Simulation summary

With GGA-PBEsol, we obtain for CdZn2SSe2 [I-4m2, tetragonal] (remark: doubtful) a one-third of the trace of the high-frequency dielectric tensor of 7.292 and a static refractive index n(0) averaged over directions of 2.700. With r2SCAN meta-GGA, we obtain for K4Sb3AsO12 [R-3m, rhombohedral] a net spin moment of 0.0 μB per atom. Calculations on NaLiTeO4 [Pmc21, orthorhombic] with r2SCAN meta-GGA yield a ρ_calc of 4.50 g/cm³, a decomposition energy ΔE_d (compound minus competing phases) of 38 meV per atom and a cohesive energy E_c of 3.91 eV/atom. When unstrained PdCu (Pm-3m) is measured, the resistivity is 5.48 μΩ cm (polycrystal, 295 K, resistometry). With GGA-PBEsol, we obtain for B2 PdCu [Pm-3m] (-1.2% biaxial strain in the (001) plane) a lowest Γ-point phonon frequency excluding acoustic modes (imaginary reported as negative) of 221.1 cm⁻¹, an e-ph resistivity at 300 K (I ∥ ab) of 4.442 micro-ohm cm, a phonon contribution to the c-axis resistivity at 300 K of 4.586 micro-ohm cm, an electron-phonon coupling strength λ of 0.116 and an electron mean free path (EMFP) at 300 K of 27.33 nm. Calculations on SiH [Pnma] with HSE06 hybrid DFT yield a calculated band-gap energy of 2.1 eV. Calculations on MgHfO3 (magnesium hafnate) [R3c, rhombohedral] with HSE06 hybrid DFT yield a calculated band-gap energy of 6.9 eV. With GLLB-SC, we obtain for hexagonal trisodium antimonide an average electron effective mass of 0.15 m₀. Calculations on NaLi2NbSe4 [C2, monoclinic] with DD-r²SCANH with spin-orbit coupling yield a calculated band-gap energy of 2.3 eV. Calculations on TiVNi [Cmcm, orthorhombic] with r2SCAN meta-GGA yield a maximum local magnetic moment of 0.55 μ_B, a μ_0M_s of 0.31 T, a spin polarization ratio at the Fermi energy (absolute value) of 35 % and an energy change from FM to the most stable non-FM ordering of 0.0 meV per magnetic atom. In the lab, KF (Fm-3m) at ambient pressure shows a volume of 19.11 Å³/atom (diffraction). With PET-OMAD-S (machine-learned potential), we obtain for B1 potassium fluoride (pressure: 9 GPa) a mean atomic volume of 16 A^3/atom. Experimentally, HgTe (F-43m) has a band gap of 0 eV (a semimetal, at an unstated temperature). Calculations on cinnabar-type mercury(II) telluride with r²SCAN with spin-orbit coupling yield an energy gap from the r2SCAN meta-GGA with spin-orbit interaction of 0.65 eV. Calculations on hcp zinc metal (+2.4% biaxial strain in (0001), no Poisson relaxation) with GGA-PBE yield a ρ × λ parallel to the c axis of 7.022 10⁻¹⁶ Ω m². Calculations on TaOsTe4 [Pmn21, orthorhombic] with r²SCAN+rVV10 yield a ρ_calc of 9.34 g/cm³, a decomposition energy ΔE_d (compound minus competing phases) of 5 meV per atom, a cohesive energy E_c of 4.78 eV/atom and an electronic density of states at the Fermi level N(E_F) of 0.36 per eV per atom. In the lab, Na5NiO4 (Pbca) shows a volume of 13.64 Å³/atom (diffraction). With r2SCAN meta-GGA, we obtain for Na5NiO4 [Pmmn, orthorhombic] a mean atomic volume of 14 A^3/atom. In experiments on TaPt3 (Pmmn), the volume is 15.39 Å³/atom (diffraction). Calculations on TiAl3-type TaPt3 with r2SCAN meta-GGA yield a mean atomic volume of 16 A^3/atom. Calculations on Ac2AuAl [Fm-3m, cubic] with r2SCAN meta-GGA yield a mean atomic volume of 31 A^3/atom. Calculations on ZrNi2Si2 [I4/mmm, tetragonal] with r2SCAN meta-GGA yield a ρ_calc of 6.48 g/cm³, a cohesive energy E_c of 5.71 eV/atom and an electronic density of states at the Fermi level N(E_F) of 0.51 per eV per atom. With r2SCAN meta-GGA, we obtain for VZn [P4/mmm, tetragonal] a net spin moment of 0.0 μB per atom. Calculations on YScIn [P3m1, trigonal] (2/2 superlattice) with vdW-DF2 yield a calculated band-gap energy of 0.0 eV. In experiments on unstrained LuAuGe (P63mc), a = 4.378, c = 7.114 Å (diffraction). With GGA-PBEsol, we obtain for LuAuGe [P63mc] (+4.5% biaxial strain in the (0001) plane) a cell length a of 4.578 angstrom, a c-axis lattice parameter of 6.816 angstrom, a ρ_calc of 11.93 g/cm³, an average nearest-neighbor distance of 2.797 angstrom, a d_min(Au–first shell) of 2.723 angstrom and a maximum first-shell bond length around gold of 2.946 angstrom. Calculations on Al3AsSb2 [P3m1, trigonal] with LAK yield a lowest Γ-point phonon frequency excluding acoustic modes (imaginary reported as negative) of 53.41 cm⁻¹. With GGA-PBEsol, we obtain for MgCd2Zn2Te5 [Cm, monoclinic] a calculated largest spacing between adjacent energy levels near the Fermi level of 0.780 eV and a calculated HOMO-LUMO energy gap ΔE_HL of 0.780 eV. With r2SCAN meta-GGA, we obtain for Cu3AcTc4O12 [Im-3, cubic] a net spin moment of 0.0 μB per atom. Calculations on Ba3MgTe4 [I-43m, cubic] with GGA-PBE yield a mean atomic volume of 37 A^3/atom.